DFT results

cubic VSrO₃
functional: HSE06 hybrid DFT
calculated VBM–CBM gap: 0.0 eV

a-Hf₃₃.₃₃O₆₆.₆₇, boron substitutional on hafnium (BHf)
functional: HSE06 hybrid DFT
remark: this method missed its lab check; a learned potential made the glass; only 3 of 6 sites gave a value
standard deviation of the vertical 0 → -1 trap level above the valence band edge, taken over sites: 0.28 eV

PrTeCl (P4/nmm), at 300 K
functional: r2SCAN+rVV10
cubic anharmonicity of the forces at classical thermal amplitudes as a percentage of the harmonic term: 16
100 × τ_4ph⁻¹/τ_total⁻¹ for heat-carrying modes: 8
coherence contribution to lattice thermal conductivity in percent: 3

AlGeTe₃ (Cmc2₁), two-dimensional (2D) nanosheet, 1 layer
functional: vdW-DF2
WF: 5.4 eV

intermetallic WFe₂Ni₅ (I4/mmm)
functional: PBEsol+DMFT
maximum long-time d-shell magnetic moment in the paramagnetic phase: 1.613 Bohr magnetons
largest instantaneous d-shell moment m_inst: 2.220 Bohr magnetons

Fm-3m Al(110) on P-4m2 InGaP2(112) [zincblende (110)]
functional: r2SCAN+rVV10 with HSE06 band edges
remark: this method failed a lab check: a barrier's change between two metals on one substrate
Schottky barrier to the conduction band: 1.04 eV
Schottky barrier to the valence band: 0.74 eV

rhombohedral yttrium oxyfluoride, electrons in the conduction band
functional: r2SCAN+SOC
600 K Seebeck coefficient when doped to 1e+18 carriers per cubic centimeter: -724 μV K⁻¹
600 K Seebeck coefficient when doped to 1e+19 carriers per cubic centimeter: -525 μV K⁻¹
600 K Seebeck coefficient when doped to 1e+20 carriers per cubic centimeter: -327 μV K⁻¹
600 K Seebeck coefficient when doped to 1e+21 carriers per cubic centimeter: -132 μV K⁻¹

scandium ruthenium phosphide Sc₆RuP₂ (P6̄2m)
functional: r2SCAN meta-GGA
σ_abs/V for a small spherical nanoparticle in water at λ = 400–700 nm: 16 μm²/μm³
σ_abs/V for a small spherical nanoparticle in water at λ = 700–1350 nm: 5.9 μm²/μm³

C15H11NS (Cmc21)
functional: r2SCAN+rVV10
E_f: 0.1 eV per atom

xenon difluoride (XeF₂) (I4/mmm), -0.75% uniaxial strain along [001]
functional: r2SCAN+D3(BJ)
calculated smallest valence-to-conduction band gap at the same k-point: 3.243 eV

Nb3AlC2 (P63/mmc), neutral C vacancy
functional: r2SCAN meta-GGA
net magnetic moment of the vacancy supercell relative to the pristine supercell: 0.00 Bohr magnetons

amorphous 65.2HfO₂-8.7Al₂O₃-17.4ZrO₂-8.7BaO (mol%)
functional: r2SCAN+rVV10
remark: a learned potential made the glass
density d: 7.52 g/cm3

yttrium nickel mercury silicide YNiHgSi₂ (I4̄m2)
functional: MACE-MPA-0 (machine-learned potential)
min. optical phonon freq. at Γ (imag. as negative): 57.25 cm^-1

merwinite (tricalcium magnesium disilicate)
functional: r2SCAN meta-GGA
V/N: 12 Å³ per atom
experimental value: volume = 11.68 Å³/atom (diffraction)

orthorhombic Ag₃Sn(001) grown on monoclinic La₂SiO₅(101̄)
functional: r2SCAN+rVV10
remark: this method failed a lab check: work of separation
separation work: 0.669 J/m2

FeSr₂TeO₆ (P1̄)
functional: r2SCAN+U
conduction-band effective mass at 12° from the a axis: 0.40 m_e
electron effective mass along an axis tilted 22 degrees from [011̄]: 0.45 m_e
m_e* at 17° from the ab-plane normal: 0.47 m_e

Ca2AuSn (Fm-3m)
functional: r2SCAN meta-GGA
interband contribution to ε_2 at 3 eV: 5.9
interband contribution to ε_2 at 5 eV: 3.3

In₃Ag₃Y₃SrBa₂ (Imm2)
functional: GGA-PBEsol
V/N: 28 Å³ per atom

8H-zinc sulphide, zinc-on-sulfur antisite (ZnS), site 2b at 1/3 2/3 0.22
functional: r2SCAN with HSE06 band edges
number of unpaired spins in charge state +2: 0.00
number of unpaired spins in charge state +1: 1
number of unpaired spins in charge state 0: 0.00
number of unpaired spins in charge state -1: 1

Mg4Ag5Zn (P4/mmm), (110) surface, 9.2 Å film
functional: vdW-DF-cx
remark: doubtful
DOS within ~0.2 eV of E_F: 0.353 states/eV per atom

K₂Mn(SO₄)₂·2H₂O (P1̄)
functional: r2SCAN+D3
remark: D3 may have made this false
V/N: 12 Å³ per atom
experimental value: volume = 11.94 Å³/atom (diffraction)

a-Ge₄₄As₂₁Te₃₅
functional: r2SCAN with HSE06's shift
remark: a learned potential made the glass; this method failed a lab check: Tauc gap, between like materials
calculated Tauc gap: 0.416 eV

calcium nickel boride CaNi₂B₂ (C2/c)
functional: r2SCAN meta-GGA
smallest boron–boron separation d_min: 1.76 Å
first-neighbor distance r(Ni–B): 2.02 Å
first-neighbor distance r(Ca–B): 2.69 Å

Mg2PdIn (P63/mmc)
functional: r2SCAN meta-GGA
E_f: -0.5 eV per atom

Al₄In₂As₅Sb (P3m1), +1% biaxial strain in the (0001) plane, other dimensions held
functional: MACE-MPA-0+D3(BJ) (machine-learned potential)
strain energy: 2.496 meV/atom
average in-plane stress (tensile positive): 1.523 GPa

lithium tantalum oxide Li₇TaO₆ (R3), titanium substitutional on tantalum (TiTa)
functional: r2SCAN with HSE06 band edges
transition level ε(0/1-) measured from the VBM: 1.82 eV
transition level ε(0/1-) measured down from the CBM: 4.28 eV
transition level ε(1-/2-) measured from the VBM: 5.88 eV
transition level ε(1-/2-) measured down from the CBM: 0.22 eV

intermetallic YIrAl₅ (P4/mmm)
functional: r2SCAN meta-GGA
G-modulus: 75.9 GPa
elastic modulus: 184 GPa
Poisson ratio: 0.21
ρ_calc: 5.46 g/cm3
bulk modulus (K): 107 GPa
universal anisotropy factor A_U: 0.15

strontium manganese oxide Sr₂MnO₃ (Immm), -0.5% uniaxial strain along [010]
functional: r2SCAN meta-GGA
min. optical phonon freq. at Γ (imag. as negative): 125.5 cm^-1

yttrium trifluoride (YF₃) (Cmcm)
functional: r2SCAN meta-GGA
electric field gradient (EFG) V_zz at yttrium nuclei: 6.08 ×10²¹ V/m²
η_Q(Y): 0.24

FeNi₂SbO₆ (R3)
functional: HSE06 hybrid DFT
max abs(m) in Fe atomic spheres: 4.02 Bohr magnetons
max abs(m) in Ni atomic spheres: 1.71 Bohr magnetons
max abs(m) in O atomic spheres: 0.14 Bohr magnetons

amorphous 32Y₂O₃-28Al₂O₃-40HfO₂ (mol%)
functional: r2SCAN+rVV10
remark: a learned potential made the glass
volumetric mass density: 5.737 g/cm3
Young's modulus E: 133.801 GPa
mean coordination of the cations: 5.719
average bond length: 2.111 Å
formation energy: -3.620 eV per atom

scandium indium aluminum nitride Sc₂In₂AlN₅ (R3m), at 2 GPa
functional: r2SCAN meta-GGA
min. optical phonon freq. at Γ (imag. as negative): 87.78 cm^-1
average high-frequency dielectric constant: 7.592
mean long-wavelength refractive index: 2.755
birefringence n_∥ − n_⊥ relative to the optic axis: -0.029